DFT results

Compound, Space group, System, Functional, Remark, Result, lab value
MgB2(0001) on top of InSe(0001) (P-6m2), -, -, r2SCAN+rVV10, this method failed a lab check: work of separation, work of separation 1.37 J/m², -
Cs4TlPu3O12, "C2/m, #12", -, DFT-r2SCAN, -, net spin moment (with spin-orbit coupling) 2.74 μB per formula unit, -
VCoGe2, P4/nmm, -1% biaxial strain in the (001) plane, optB88-vdW, -, volume 13.9 Å³/atom, -
PtSi3As2, "P1, #1", -, DFT-r2SCAN, -, bulk over shear modulus 1.51; longitudinal sound speed 5.88 km/s; transverse sound speed 3.49 km/s; mean sound speed 3.86 km/s; Debye temperature 434 K; minimum lattice thermal conductivity 1.0 W/(m K), -
PdNS2F6, "Cmmm, #65", -, rev-vdW-DF2, -, density of states within about 0.2 eV of the Fermi level 0.356 states/eV per atom, -
(SiO2)0.63(TiO2)0.19(BaO)0.18 glass, -, -, r2SCAN with HSE06's shift, a learned potential made the glass, calculated Tauc gap 4.602 eV; refractive index at 633 nm 1.671, -
AgAlTeSe, I212121, N on Se's site, r2SCAN+rVV10 with HSE06 band edges, -, unpaired electrons (charge 0) 1; unpaired electrons (charge -1) 0.00, -
chalcopyrite silver aluminum selenide, "I-42d, #122", +0.8% uniaxial strain along [110], r2SCAN0, -, calculated band gap 3.28 eV, "unstrained AgAlSe2 (I-42d): band gap 2.7 eV (powder, diffuse reflectance)"
CaTaIr2Al, "I-4m2, #119", -, DFT-r2SCAN, -, permittivity at 633 nm (ε1) 4.9; permittivity at 633 nm (ε2) 14, -
VMnCoGa, P-43m, -, DFT-r2SCAN, -, site moments (V) -1.16 μB, -
RbVOBr4, "C2, #5", -, SOGGA, doubtful, hole mass (harmonic mean over directions) 3.990 m_e, -
AgAlSiO4, "I-4, #82", -, DFT-r2SCAN, -, energy of formation -2.51 eV/atom, -